Computed values

InBr (indium(I) bromide) [Cmcm, orthorhombic]; r2SCAN0; electronic dielectric constant: 6.00; vs experiment: electronic permittivity 6.5
alpha-Hg3S2Cl2 [I213]; r2SCAN and r2SCAN+rVV10; electronic dielectric constant: 4.93; vibrational part of the static dielectric constant: 7.69; n: 2.22; n_max − n_min: 0.000; electronic zero-frequency reflectivity R(0): 0.144; electronic dipole polarizability: 24.2 Å³ per formula unit
Cr2FeRbO8 [Pnma, orthorhombic]; r2SCAN+U and HSE06; electronic dielectric constant: 3.82; vibrational part of the static dielectric constant: 7.11; n: 1.95; n_max − n_min: 0.136; electronic zero-frequency reflectivity R(0): 0.104; electronic dipole polarizability: 20.3 Å³ per formula unit
spinel zinc gallate [Fd-3m, cubic]; HSE06; electronic dielectric constant: 3.65; n: 1.91; n_max − n_min: 0.000; electronic zero-frequency reflectivity R(0): 0.098; electronic dipole polarizability: 8.08 Å³ per formula unit; vs experiment: electronic permittivity 3.78 (single crystal, infrared ellipsometry), refractive index 1.936 (spinel, single crystal, at 800 nm, ellipsometry)